DFT results

When lead at the hafnium position (Pb<sub>Hf</sub>) in melt-quenched amorphous Hf<sub>33.33</sub>O<sub>66.67</sub> (mean over sites) is calculated with r²SCAN (remark: the same calculation in HSE06 failed its lab check; a learned potential made the glass), the ε(+/0) − E<sub>v</sub> is 0.19 eV, the ε(0/-) − E<sub>v</sub> is 1.98 eV, the ε(-/2-) − E<sub>v</sub> is 1.41 eV and the ε(0/2-) − E<sub>v</sub> is 1.69 eV.

We ran r²SCAN on Au<sub>5</sub>Ge<sub>3</sub>F [P4/nmm] and found that its cell volume per atom is 19.4 A^3/atom.

We ran r²SCAN on Sc<sub>4</sub>Cu<sub>3</sub>In [R-3m] and found that its real permittivity ε′ at 633 nm is 0.95 and its imaginary permittivity ε″ at 633 nm is 11.

We ran DD-r²SCANH on Li5AlCl8 [Cmmm] and found that its minimum direct energy gap less the fundamental gap with the dielectric-dependent hybrid DD-r²SCANH is 0.08 eV.

When CaZr<sub>4</sub>Se<sub>8</sub> [R-3m] is calculated with r²SCAN+rVV10, the ρλ product along the least favorable axis is 125 ×10⁻¹⁶ Ω m².

We ran HSE on Zr(HF)(HNO<sub>3</sub>)<sub>15</sub>(XeF<sub>2</sub>)<sub>12</sub>(NO<sub>3</sub>)Xe<sub>3</sub>F<sub>7</sub> [Cm] and found that its calculated energy gap including spin-orbit interaction is 0.49 eV.

We ran HSE06 + SOC on conduction-band electrons in KMgBi [P4/nmm] and found that its Seebeck coefficient at 900 K and a carrier concentration of 1e+18 cm⁻³ is -221 μV/K and its Seebeck coefficient at 900 K and a carrier concentration of 1e+19 cm⁻³ is -148 μV/K.

We ran r²SCAN+rVV10 on BaCaMnTe<sub>3</sub> [Pnma] and found that its Ba phonon band center is 82 cm⁻¹, its Ca phonon band center is 116 cm⁻¹, its Mn phonon band center is 164 cm⁻¹ and its Te phonon band center is 90 cm⁻¹.

We ran BEEF-vdW on VCo<sub>2</sub>Ga [P4/mmm] (P4/mmm order with 33% unlike pairs) and found that its total magnetic moment per atom is 0.53 μB per atom. Experiment gives VCo2Ga (L2_1 cubic full Heusler, Fm-3m) a saturation moment per atom of 0.4825 μB (0 K, vibrating sample magnetometry).

When the Mg(0001)/CoSi<sub>2</sub>(110) interface, coincidence cell 3 is calculated with r²SCAN+rVV10, the ideal work of separation is 2.21 J m⁻², the d<sub>min</sub> (film–substrate) is 2.50 Å and the work function difference (Mg minus CoSi<sub>2</sub>) is -1.17 eV.

We ran r²SCAN+rVV10 on Rb<sub>2</sub>TeBr<sub>4</sub>F<sub>2</sub> [C2/m] and found that its average electron effective mass is 0.83 m_0.

We ran r²SCAN on Ba<sub>3</sub>Al<sub>2</sub>Si<sub>4</sub> [C2/m] and found that its bulk modulus B<sub>0</sub> is 54 GPa.

When CoHf<sub>2</sub>N<sub>2</sub> [I4/mmm] is calculated with r²SCAN, the E<sub>f</sub> is -1.59 eV/atom.

We ran r²SCAN on Ba<sub>2</sub>BiVO<sub>6</sub> [Cmc2<sub>1</sub>] and found that its 1D u<sub>rms</sub>(Ba) at 0 K is 0.041 Å, its 1D u<sub>rms</sub>(Bi) at 0 K is 0.034 Å, its 1D u<sub>rms</sub>(V) at 0 K is 0.043 Å and its 1D u<sub>rms</sub>(O) at 0 K is 0.068 Å.

When Zr5P2S4 [R-3m] is calculated with r²SCAN+rVV10, the lightness in the CIE L*a*b* color space is 80, the CIELAB a* is 0.00, the colour coordinate b* is 16 and the chroma C* is 16.

We ran r²SCAN+U on Na<sub>2</sub>FeIrO<sub>6</sub> [R3] and found that its ρ<sub>calc</sub> is 5.29 g/cm^3 and its formation energy with respect to competing phases is 46 meV per atom.